First-principles data

Crystal, Symmetry, System, Functional, Remark, Maximum zone-center phonon frequency (no LO-TO splitting) [cm⁻¹], measured
C8H24FeGe4N2S10, I-4, -, r2SCAN+rVV10, without LO-TO splitting, 3176, -
fluorite cadmium(II) fluoride, Fm-3m, -, optB86b-vdW, without LO-TO splitting, 302, "highest zone-centre phonon 315 cm⁻¹ (300 K, Raman scattering)"
ordered Hg0.6Zn0.4Te, I-4m2, uniaxial [001] strain of +2.4%, Stillinger-Weber (force field), without LO-TO splitting, 258, -
Li4Mo3O8, C2, -, r2SCAN+U, without LO-TO splitting, 692, -
Ta2O5 (tantalum(V) oxide), C2/m, -, r2SCAN+rVV10, without LO-TO splitting, 1013, -
LiMg2BTe4, I-42m, -, B3LYP, without LO-TO splitting, 475, -
Ag8Fe, I4/mmm, -, EAM (force field), not the ground state; without LO-TO splitting, 186, -
pyrochlore yttrium dititanate, -, -, "PET-OMAD, harmonic, on a structure that the potential relaxed and DFT didn't", without LO-TO splitting, 759, -
1T-niobium diselenide, P-3m1, uniaxial [1-100] strain of +0.75%, rVV10, without LO-TO splitting, 287, -
SrThCl6, R-3, [11-20]–[0001] shear strain: +2.25%, r2SCAN+D4, without LO-TO splitting, 304, -
CFN, Pmmn, -, rVV10, without LO-TO splitting, 2283, -
Cu2MnTe2, F-43m, -, DFT-r2SCAN, without LO-TO splitting, 197, -
Au4ZrS4, I-42m, -, DFT-PBEsol, without LO-TO splitting, 343, -
Nb2Pt3S8, Pbam, -, DFT-r2SCAN, without LO-TO splitting, 407, -
ordered Cs0.5Rb0.5CaAs, P4mm, -, DFT-PBEsol, without LO-TO splitting, 219, -
cristobalite-type germanium oxide, P41212, (100)-plane biaxial strain: -1%, DFT-r2SCAN, without LO-TO splitting, 947, "unstrained GeO2 (rutile, P42/mnm): highest zone-centre phonon 870 cm⁻¹ (B2g Raman)"
ordered Sr0.2Ca0.8O, C2/m, (001)-plane biaxial strain: +0.8%, DFT-PBEsol, without LO-TO splitting, 464, -
Cs2KMoBrF5, I4mm, "+3% equibiaxial strain in (001), other strain components zero", DFT-r2SCAN, without LO-TO splitting, 468, -
Ba2LuPO6, Fm-3m, -, DFT-PBEsol, without LO-TO splitting, 751, -
ordered Rb0.5K0.5LiSe, P4mm, (110)-plane biaxial strain: -1.5%, DFT (LDA), without LO-TO splitting, 381, -
HfFeGa5, P4/mmm, -2.4% uniaxial strain along [100], DFT-r2SCAN, without LO-TO splitting, 324, -
NaMgLaAg, F-43m, -, PET-MAD-S 1.6 (machine-learned potential), without LO-TO splitting, 200, -
NiSi2P3, Imm2, -, DFT-r2SCAN, without LO-TO splitting, 518, -
InGa2As2Sb, Imm2, -, PET-MAD-S 1.6 (machine-learned potential), without LO-TO splitting, 253, -
InGa4N2As3, R3m, at 3 gigapascals, PET-OMAD-S (machine-learned potential), without LO-TO splitting, 606, -
Ca7NiIr2O12, R32, -, r2SCAN+U, without LO-TO splitting, 667, -
Ag2SrGeCl6, R3, -, DFT-PBEsol, without LO-TO splitting, 232, -
Ni(O2)2F2, Pca21, -, r2SCAN+rVV10, without LO-TO splitting, 1529, -
CsLaCdTe3, Cmcm, -, r2SCAN+rVV10, without LO-TO splitting, 161, -
CuInSiS4, I-4, +0.5% biaxial strain in the (001) plane, DFT-r2SCAN, without LO-TO splitting, 521, -
Ca19Ag8N7, Fm-3m, -, DFT-r2SCAN, has imaginary modes; without LO-TO splitting, 521, -
ordered Sn0.25Ge0.125Si0.625, P3m1, (0001)-plane biaxial strain: +0.8%, DFT-r2SCAN, without LO-TO splitting, 458, -